compound, symmetry, system, method, volume [Å³ per atom], lab value
WMoSn, I4/mmm, at 1.5 GPa, OFR2, 18.3, -
BrHIRb3, C2/m, -, r2SCAN+rVV10, 39.0, -
ordered Sn0.5Si1.5O3, R-3, -, rev-vdW-DF2, 13.2, -
AgPuS3Tl, Cmcm, -, r²SCAN, 24.9, -
B1 indium(III) nitride, -, +1.5% [110] uniaxial strain, r2SCAN+SOC, 12.7, unstrained InN (P63mc): volume = 15.39 Å³/atom (diffraction)
Cu3Al5, P2/m, -, vdW-DF2, 15.4, -
BrCaTeTl, R3m, -, r2SCAN+rVV10, 34.3, -
AlAsGaSb, P2/m, -, MS0, 26.8, -
AgGaSe4Zn2, I-42m, -1.2% [110] uniaxial strain, Hartree-Fock, 26.3, -
Ag2CaSn3, P6/mmm, -, HSEsol, 24.9, -
FeMnPo2, Pccm, -, r2SCAN+rVV10, 28.4, -
Al2InN3, P-3m1, 3 GPa, PET-MAD-S 1.6 (machine-learned potential), 9.6, -
InBr, Cmcm, -, r²SCAN, 32.5, volume = 32.67 Å³/atom (diffraction)
AuNbTi, P2_1/m, -, r²SCAN, 17.3, -
Na2O7Se2, C2/c, -, HSE, 14.6, -
V2Rh6Ir, C2/m, -, r²SCAN, 13.6, -
x-Ca2SiO4, P21/c, -, r²SCAN, 14.2, "volume = 14.02 Å³/atom (298 K, diffraction)"
tantalum arsenide (TaAs), Pnma, -, r²SCAN, 17.8, -
Na4U3OsN8, R-3m, -, r²SCAN, 13.7, -
Y2MgInC, P4/mmm, -, r²SCAN, 21.7, -
FeGePdS4Sn, P2_1/c, -, r2SCAN+rVV10, 17.7, -
ScVIr2Sb2, Pmn21, -, r²SCAN, 19.6, -
Cu2Ga2GeSe8Si, C2, -, SevenNet-0+D3(BJ) (machine-learned potential), 22.8, -
Rh2Sc, Fd-3m, -, r²SCAN, 16.2, -
Cu2TeCl, I-42d, -, r2SCAN+rVV10, 22.1, -
O14Rb3V5, P31m, -, r²SCAN, 15.8, "volume = 15.78 Å³/atom (293 K, diffraction)"
GaGeMg4Pt2, P-6m2, -, mBEEF, 17.4, -
Ta5Zn, P-62m, -, r2SCAN+SOC, 17.7, -
CaN2Ti, Pmmn, -, r²SCAN, 13.3, "volume = 13.41 Å³/atom (293 K, diffraction)"
Si2GeSn, Pmm2, -, LDA, 23.7, -
CsS3Si, P-1, -0.75% [100] uniaxial strain, PET-OMat-S (machine-learned potential), 29.2, -
SiGeSb2Se6, R-3, R-3 order with 0% unlike pairs, r2SCAN+D3(BJ), 26.5, -